Simulation summary

Crystal & Space group & System & Functional & Remark & Result & expt. \\
\hline
W5Ta4Co & P4/mmm & - & DFT-r2SCAN & - & density of states within about 0.2 eV of the Fermi level 0.501 states/eV per atom; spin polarisation near the Fermi level 8.02 %; largest spin moment on one atom 1.743 μB & - \\
Ti2Ta3WC3 & P3m1, #156 & - & SOGGA & - & density of states within about 0.2 eV of the Fermi level 0.644 states/eV per atom & - \\
Fe2Co3Ni4 & C2/m, #12 & (100) slab, 10.0 Å slab & DFT-PBEsol & - & density of states within about 0.2 eV of the Fermi level 1.094 states/eV per atom; spin polarisation near the Fermi level -69.67 %; largest spin moment on one atom 2.644 μB & - \\
Ti5Rh4Al & P4/mmm, #123 & - & DFT (LDA) & - & density of states within about 0.2 eV of the Fermi level 1.150 states/eV per atom; elastic constant C11 180.3 GPa; elastic constant C12 234.1 GPa; elastic constant C13 169.2 GPa; elastic constant C33 239.8 GPa; elastic constant C44 60.94 GPa & - \\
La4RuZn & Cmmm, #65 & - & DFT-PBEsol & - & density of states within about 0.2 eV of the Fermi level 1.434 states/eV per atom; Drude plasma energy (mean over directions) 2.639 eV; resistivity times mean free path, ρλ (mean over directions) 17.86 10⁻¹⁶ Ω m² & - \\
tetrataenite (NiFe) & - & +3% [100] uniaxial strain, lateral dimensions fixed & DFT-r2SCAN & - & density of states within about 0.2 eV of the Fermi level 0.679 states/eV per atom; mean Fermi velocity 4.494 10⁵ m/s; spin polarisation near the Fermi level -58.82 %; largest spin moment on one atom 3.009 μB & unstrained Fe0.5Ni0.5 (alloy, Fm-3m): ordered moment 2.54 μB (single crystal, for Fe, 300 K, disordered, neutron scattering) \\
V2TiSi2C5 & P3m1 & +0.5% biaxial strain in the (0001) plane & DFT (LDA) & doubtful: the average over energy may be far from the value at the Fermi level itself, and can even change the other way & density of states within about 0.2 eV of the Fermi level 0.485 states/eV per atom & - \\
LaCuPb & P6_3mc, #186 & +0.75% (10-10) biaxial strain & DFT-HSE06 & - & density of states within about 0.2 eV of the Fermi level 0.144 states/eV per atom; energy relative to the unstrained cell 0.991 meV/atom; mean in-plane stress, positive in tension 0.824 GPa & - \\
Hf2TiC2 & C2/m, #12 & (100) slab, 9.5 Å slab & vdW-DF3-opt1 & - & density of states within about 0.2 eV of the Fermi level 0.644 states/eV per atom & - \\
TiVN2 & R-3m, #166 & -2.25% biaxial strain parallel to (0001), zero out-of-plane strain & DFT-PBEsol & - & density of states within about 0.2 eV of the Fermi level 0.547 states/eV per atom; energy relative to the unstrained cell 22.24 meV/atom; mean in-plane stress, positive in tension -18.39 GPa & - \\
Zr2InN & P6_3/mmc, #194 & +1% [0001] uniaxial strain, lateral dimensions fixed & r2SCAN+SOC & - & density of states within about 0.2 eV of the Fermi level 0.407 states/eV per atom; energy relative to the unstrained cell 1.273 meV/atom; uniaxial stress, positive in tension 2.277 GPa & - \\
Heusler MnPd2In & - & - & DFT (LDA) & - & density of states within about 0.2 eV of the Fermi level 0.488 states/eV per atom; mean Fermi velocity 6.634 10⁵ m/s; spin polarisation near the Fermi level -24.91 %; largest spin moment on one atom 3.625 μB; magnetocrystalline anisotropy (positive for an easy axis) 0.000 meV/atom; magnetocrystalline anisotropy per volume (positive for an easy axis) 0.000 MJ/m³ & ordered moment 4.3 μB (for Mn, by neutron diffraction) \\
W4Cu & I4/mmm, #139 & - & rev-vdW-DF2 & - & density of states within about 0.2 eV of the Fermi level 0.848 states/eV per atom & - \\
CoPd5Si3 & I-4m2, #119 & - & DFT (LDA) & - & density of states within about 0.2 eV of the Fermi level 0.374 states/eV per atom & - \\
FeCuO & P4/nmm, #129 & free-standing 2D crystal, 1L & optB86b-vdW & not the ground state & density of states within about 0.2 eV of the Fermi level 0.790 states/eV per atom; spin polarisation near the Fermi level -53.65 %; largest spin moment on one atom 3.014 μB & - \\
SrCa4Mg & P4/mmm, #123 & - & HISS & - & density of states within about 0.2 eV of the Fermi level 0.782 states/eV per atom & - \\